First-principles data

Compound & Symmetry & measured & Theory & Result \\
\hline
Pd$_5$Y$_4$Ca & P4/mmm & - & r2SCAN meta-GGA & E above hull 17 meV/atom; cohesive energy per atom 4.76 eV atom⁻¹; electronic DOS g(E$_F$) 0.56 per eV per atom; unrenormalised electronic heat capacity coefficient 13.3 mJ/(mol K²); volumetric mass density 7.15 g/cm3 \\
In$_3$Zn$_3$Zr$_2$ & Pmmm & - & r2SCAN meta-GGA & E above hull 10 meV/atom; cohesive energy per atom 3.23 eV atom⁻¹; electronic DOS g(E$_F$) 0.27 per eV per atom; unrenormalised electronic heat capacity coefficient 5.12 mJ/(mol K²); volumetric mass density 7.87 g/cm3 \\
BaAg2Al3 & C2/m & - & r2SCAN meta-GGA & E above hull 102 meV/atom; cohesive energy per atom 3.28 eV atom⁻¹; electronic DOS g(E$_F$) 0.34 per eV per atom; unrenormalised electronic heat capacity coefficient 4.86 mJ/(mol K²); volumetric mass density 5.26 g/cm3 \\
Y4Ag3 & I4/mmm & - & r2SCAN meta-GGA & E above hull 70 meV/atom; cohesive energy per atom 3.79 eV atom⁻¹; electronic DOS g(E$_F$) 0.68 per eV per atom; unrenormalised electronic heat capacity coefficient 11.13 mJ/(mol K²); volumetric mass density 6.32 g/cm3 \\
AuCu$_2$Zr$_3$ & P4mm & - & r2SCAN meta-GGA & E above hull 71 meV/atom; cohesive energy per atom 4.96 eV atom⁻¹; electronic DOS g(E$_F$) 0.61 per eV per atom; unrenormalised electronic heat capacity coefficient 8.64 mJ/(mol K²); volumetric mass density 9.05 g/cm3; formation energy E$_f$ calculated with spin–orbit coupling (SOC) -0.258 eV atom⁻¹ \\
Rh$_3$MgSr$_2$As$_4$ & P$\bar{4}$m2 & - & r2SCAN meta-GGA & E above hull 112 meV/atom; cohesive energy per atom 4.16 eV atom⁻¹; electronic DOS g(E$_F$) 0.47 per eV per atom; unrenormalised electronic heat capacity coefficient 11.1 mJ/(mol K²); volumetric mass density 6.83 g/cm3 \\
Zn$_2$Pd$_3$Ca & P6/mmm & - & r2SCAN meta-GGA & E above hull 9 meV/atom; cohesive energy per atom 3.54 eV atom⁻¹; electronic DOS g(E$_F$) 0.29 per eV per atom; unrenormalised electronic heat capacity coefficient 4.08 mJ/(mol K²); volumetric mass density 7.69 g/cm3 \\
NpIr2 & Fd-3m & Sommerfeld coefficient = 230.1 mJ/(mol K²) (in the normal state above the Néel temperature) & r2SCAN meta-GGA & E above hull 0.0 meV/atom; cohesive energy per atom 6.92 eV atom⁻¹; electronic DOS g(E$_F$) 1.17 per eV per atom; unrenormalised electronic heat capacity coefficient 8.25 mJ/(mol K²); volumetric mass density 19.04 g/cm3; formation energy E$_f$ calculated with spin–orbit coupling (SOC) -0.726 eV atom⁻¹ \\
Pt$_2$LuSi$_2$ & I4/mmm & - & r2SCAN meta-GGA & E above hull 62 meV/atom; cohesive energy per atom 6.02 eV atom⁻¹; electronic DOS g(E$_F$) 0.52 per eV per atom; unrenormalised electronic heat capacity coefficient 6.15 mJ/(mol K²); volumetric mass density 12.34 g/cm3; formation energy E$_f$ calculated with spin–orbit coupling (SOC) -0.999 eV atom⁻¹ \\
ZrTiFeAl3 & R3m & - & PBEsol+DMFT & electronic specific heat coefficient C$_{el}$/T 31.134 mJ/(mol K²) \\
β-Ga2O3 & C2/m & heat capacity = 92.15 J/(mol K) (298.15 K) & r2SCAN, quasi-harmonic to first order, at constant pressure, with the electrons' part, if any & heat capacity at constant pressure at 300 K (r2SCAN) 92.5 J/(mol K) \\
Fe2In2O7 & Fd-3m & - & r2SCAN+U & E above hull 113 meV/atom; electronic DOS g(E$_F$) 0.15 per eV per atom; unrenormalised electronic heat capacity coefficient 4.0 mJ/(mol K²); volumetric mass density 6.33 g/cm3 \\
La3Cu2Si4 & C2/m & - & r2SCAN meta-GGA & E above hull 0.0 meV/atom; cohesive energy per atom 5.02 eV atom⁻¹; electronic DOS g(E$_F$) 0.48 per eV per atom; unrenormalised electronic heat capacity coefficient 10.17 mJ/(mol K²); volumetric mass density 5.63 g/cm3 \\
ZrBa$_6$S$_8$ & Fm$\bar{3}$m & - & r2SCAN+rVV10 & entropy of lattice vibrations at 50 K 74 J/(mol K); entropy of lattice vibrations at 100 K 206 J/(mol K); entropy of lattice vibrations at 200 K 412 J/(mol K); entropy of lattice vibrations at 298 K 550 J/(mol K); entropy of lattice vibrations at 600 K 806 J/(mol K); entropy of lattice vibrations at 1000 K 994 J/(mol K) \\
BiAuCaSr & F$\bar{4}$3m & - & PET-OMAD-S (machine-learned potential) & minimum optical phonon frequency ω$_{min}$ at the Γ point (imaginary modes negative) 39.11 cm^-1; mean linear expansion coefficient α at 300 K 25.93 ×10⁻⁶ K⁻¹; average Grüneisen parameter at 300 K 2.295; C$_p$(300 K) 103.16 J/(mol K); S_298.15 206.32 J/(mol K) \\
Ce5PaN6 & C2/m & - & r2SCAN meta-GGA & E above hull 0.0 meV/atom; cohesive energy per atom 6.33 eV atom⁻¹; electronic DOS g(E$_F$) 0.69 per eV per atom; unrenormalised electronic heat capacity coefficient 19.4 mJ/(mol K²); volumetric mass density 8.63 g/cm3; formation energy E$_f$ calculated with spin–orbit coupling (SOC) -1.753 eV atom⁻¹ \\